First-principles data

* ScGa₂Al₂N₅ (R3m, rhombohedral): rev-vdW-DF2 calculated minimum direct energy gap 2.594 eV
* Cs2HgGeSe4 (I-42m), -3.6% uniaxial strain along [110]: HSE06 calculated minimum direct energy gap 2.522 eV
* BeCd₄Te₅ (I4̄, tetragonal), at 2 GPa: LDA calculated minimum direct energy gap 1.012 eV
* Ba2BiSbO6 (R-3), +2% biaxial strain in the (0001) plane, other dimensions held: DD-RSH-CAM calculated minimum direct energy gap 4.758 eV
* ZnSiN2 (R3m): HSE06 calculated minimum direct energy gap 2.038 eV
* Pb₃SSeTe (C2/m, monoclinic): optB86b-vdW calculated minimum direct energy gap 0.398 eV
* YTeCl, sheet: HSE06 calculated minimum direct energy gap 3.182 eV
* CaMg₅As₄ (P3̄m1, trigonal), +1% equibiaxial strain in (0001): PBEsol calculated minimum direct energy gap 1.019 eV
* CaCu₂O₄ (I4₁/a, tetragonal): HSE06 calculated minimum direct energy gap 2.311 eV
* Li₇O₂Cl₃ (I4/mmm, tetragonal), at 3 GPa: DD-RSH-CAM calculated minimum direct energy gap 9.035 eV
* BI3 (P63/m), at 8 GPa: rev-vdW-DF2 calculated minimum direct energy gap 1.631 eV
* Ti₃S₄Se₂ (P3m1, trigonal), constrained to the Hf₃S₄Se₂ lattice: HISS+SOC calculated minimum direct energy gap 0.986 eV
* hexagonal LiO (P63/mmc), +4.5% shear strain between [0001] and [11-20]: PBEsol calculated minimum direct energy gap 2.222 eV; vs measured: unstrained LiO (P63/mmc): optical gap 3.0 eV (powder, 295 K, UV/Vis diffuse reflectance)
* α-quartz SiO₂, -2% equibiaxial strain in (0001): HSE06 calculated minimum direct energy gap 8.207 eV; vs measured: unstrained SiO2 (P42/mnm): optical gap 8.75 eV (single crystal, 290 K, optical absorption threshold)
* NbO₂ (C2/m, monoclinic): HSE06 (remark: doubtful) calculated minimum direct energy gap 0.837 eV
* Mg3Sb2 (P-3m1): PBEsol (remark: doubtful: the gap is so narrow that the bands may be crossed or inverted) calculated minimum direct energy gap 1.079 eV
* Sc₂Si₄O₁₁ (P1̄, triclinic), constrained to the Al₂Si₄O₁₁ lattice: TASK calculated minimum direct energy gap 5.583 eV
* 1T-PtS₂, +2.25% [112̄0]/[0001] shear strain: DD-r2SCANH calculated minimum direct energy gap 1.391 eV
* Cs2PbBr4 (C2/m), on the lattice of Rb2PbBr4: vdW-DF3-opt2 calculated minimum direct energy gap 3.048 eV
* AlBNAs (R3m, rhombohedral), -2% equibiaxial strain in (112̄0): revM11 calculated minimum direct energy gap 6.474 eV
* NaInS2 (C2): DD-r2SCANH calculated minimum direct energy gap 3.325 eV
* TeS₂ (C2, monoclinic), +2.25% [001]/[010] shear strain: M05-2X calculated minimum direct energy gap 4.859 eV
* Ba₄BiCl₅ (Immm, orthorhombic): HSE06 calculated minimum direct energy gap 1.762 eV, directional harmonic mean hole mass ⟨1/mh*⟩⁻¹ 0.583 m₀
* C₃₀H₁₂O₄ (P1̄, triclinic): PBE0 calculated minimum direct energy gap 2.606 eV; vs measured: C30H12O4 (P-1): optical gap 2.2 eV (film, UV-vis absorption onset)
* BaSrScNbO₆ (Cm, monoclinic), biaxially strained by +1% in the (001) plane, cell otherwise fixed: GW (G0W0 from HSE06) calculated minimum direct energy gap 4.867 eV
* Y₂Sc₃GaN₆ (Pm, monoclinic): LAK calculated minimum direct energy gap 0.936 eV
* LiH3NBr (P21): r2SCAN+D3(BJ) calculated minimum direct energy gap 5.268 eV
* CsCl-type SrO, at 10 GPa: r2SCANh calculated minimum direct energy gap 4.086 eV; vs measured: SrO (NaCl type, Fm-3m) at ambient pressure: smallest direct gap 5.79 eV (single crystal, 2 K, direct gap at X point)
* RbLaIn₂Cl₆ (R3, rhombohedral): PBEsol (remark: doubtful) calculated minimum direct energy gap 3.108 eV
* GeSe₂O₆ (P2₁/c, monoclinic), biaxially strained by +1% in the (100) plane, cell otherwise fixed: r²SCAN calculated minimum direct energy gap 4.689 eV; vs measured: unstrained GeSe2O6 (P21/c): band gap 5.27 eV (powder, optical diffuse reflectance)
* Pb₅ZnSe₅Te (P3, trigonal): HLE17 calculated minimum direct energy gap 1.658 eV
* AuCuBi₂O₂S₂ (P4̄m2, tetragonal), constrained to the AgCuBi₂O₂S₂ lattice: rev-vdW-DF2 calculated minimum direct energy gap 0.458 eV